DFT results

According to vdW-DF2, YB6 (Pm-3m, no. 221) has an isotropic shear modulus of 78.9 GPa, an isotropic Young's modulus of 204 GPa, an isotropic Poisson's ratio of 0.294, an elastic constant C11 of 432 GPa, an elastic constant C12 of 31.6 GPa and an elastic constant C13 of 31.6 GPa. Measurements on it find a Young's modulus of 383 GPa.
According to revTPSS, wulfenite (MoPbO4) has an isotropic shear modulus of 25.3 GPa, an isotropic Young's modulus of 67.8 GPa, an isotropic Poisson's ratio of 0.340, an elastic constant C11 of 108 GPa, an elastic constant C12 of 65.7 GPa and an elastic constant C13 of 50.9 GPa. Experiment gives it a shear modulus of 25 GPa (wulfenite, single crystal, 298 K, isotropic average), a Young's modulus of 66 GPa, a Poisson's ratio of 0.342 (298 K, Hill average from single-crystal elastic constants, ultrasonic pulse), a C11 of 108 GPa (experiment of Gabrielyan 1975), a C12 of 68 GPa (wulfenite, 298 K) and a C13 of 50.7 GPa (experiment of Gabrielyan 1975).
According to RPBE, cubic perovskite MnTlCl3 has an isotropic shear modulus of 13.0 GPa, an isotropic Young's modulus of 33.7 GPa, an isotropic Poisson's ratio of 0.293, an elastic constant C11 of 42.3 GPa, an elastic constant C12 of 19.5 GPa and an elastic constant C13 of 19.5 GPa.
At the PBE+U level, 2H-MoSe2 (P63/mmc) shows an isotropic shear modulus of 14.1 GPa, an isotropic Young's modulus of 34.4 GPa, an isotropic Poisson's ratio of 0.224, an elastic constant C11 of 139 GPa, an elastic constant C12 of 37.3 GPa and an elastic constant C13 of 0.9 GPa. As measured, it has a C11 of 191 GPa (single crystal, micro-Brillouin light scattering) and a C12 of 49 GPa (single crystal, micro-Brillouin light scattering).
According to DFT (r2SCAN), GdB6 (Pm-3m) has an isotropic shear modulus of 102 GPa, an isotropic Young's modulus of 257 GPa, an elastic constant C11 of 487 GPa, an elastic constant C12 of 23.1 GPa, an elastic constant C13 of 23.1 GPa and an elastic constant C33 of 487 GPa. As measured, GdB6 (Pm-3m) has a Young's modulus of 209 GPa (polycrystal, 96.7% dense), a C11 of 467 GPa (single crystal, 200 K, ultrasonic) and a C12 of 51 GPa (single crystal, 200 K, ultrasonic).
At the MS2 level, CsCl-type AlRu shows an isotropic shear modulus of 116 GPa, an isotropic Young's modulus of 297 GPa, an isotropic Poisson's ratio of 0.278, an elastic constant C11 of 346 GPa, an elastic constant C12 of 161 GPa and an elastic constant C13 of 161 GPa. Measurements on it find a shear modulus of 106 GPa (polycrystal, experimental column of Table 8), a Young's modulus of 267 GPa and a Poisson's ratio of 0.28 (polycrystal, experimental column of Table 8).
At the DFT (PBE) level, MnP-type CoP shows an isotropic shear modulus of 110 GPa, an isotropic Young's modulus of 278 GPa, an isotropic Poisson's ratio of 0.264, an elastic constant C11 of 352 GPa, an elastic constant C12 of 137 GPa and an elastic constant C13 of 118 GPa.
At the r2SCAN0 level, zircon VTbO4 shows an isotropic shear modulus of 56.0 GPa, an isotropic Young's modulus of 149 GPa, an isotropic Poisson's ratio of 0.333, an elastic constant C11 of 272 GPa, an elastic constant C12 of 49.6 GPa and an elastic constant C13 of 93.0 GPa. Experimentally, it has a C11 of 240 GPa and a C12 of 55 GPa.
At the B3LYP level, K2HgC4N4 (Fd-3m, no. 227) shows an isotropic shear modulus of 3.75 GPa, an isotropic Young's modulus of 10.4 GPa, an isotropic Poisson's ratio of 0.383, an elastic constant C11 of 21.1 GPa, an elastic constant C12 of 11.7 GPa and an elastic constant C13 of 11.7 GPa.
According to BEEF-vdW, xenotime-type LuPO4 has an isotropic shear modulus of 65.8 GPa, an isotropic Young's modulus of 170 GPa, an isotropic Poisson's ratio of 0.289, an elastic constant C11 of 245 GPa, an elastic constant C12 of 23.8 GPa and an elastic constant C13 of 90.9 GPa. In the lab, it shows a shear modulus of 73.3 GPa (Hill average of elastic constants measured by Brillouin scattering), a Young's modulus of 192.1 GPa (Hill average of elastic constants measured by Brillouin scattering), a Poisson's ratio of 0.31 (Hill average of elastic constants measured by Brillouin scattering), a C11 of 320 GPa (Brillouin scattering), a C12 of 36 GPa (Brillouin scattering) and a C13 of 115 GPa (Brillouin scattering).
At the hybrid DFT (HSE06) level, alpha-Tl shows an isotropic shear modulus of 8.23 GPa, an isotropic Young's modulus of 22.7 GPa, an isotropic Poisson's ratio of 0.378, an elastic constant C11 of 38.0 GPa, an elastic constant C12 of 27.3 GPa and an elastic constant C13 of 23.6 GPa. Experiment gives it a shear modulus of 2.8 GPa (hexagonal), a Young's modulus of 7.94 GPa (293 K, annealed), a Poisson's ratio of 0.45 (α-Tl, hcp), a C11 of 40.8 GPa (single crystal, 300 K), a C12 of 35.4 GPa (hexagonal, single crystal, 298 K, adiabatic) and a C13 of 29 GPa (single crystal, 300 K, ultrasonic pulse-echo).
At the DFT (LDA) level, K2Ca(CO3)2 (R-3m) shows an isotropic shear modulus of 24.9 GPa, an isotropic Young's modulus of 65.9 GPa, an isotropic Poisson's ratio of 0.326, an elastic constant C11 of 146 GPa, an elastic constant C12 of 51.6 GPa and an elastic constant C13 of 41.4 GPa.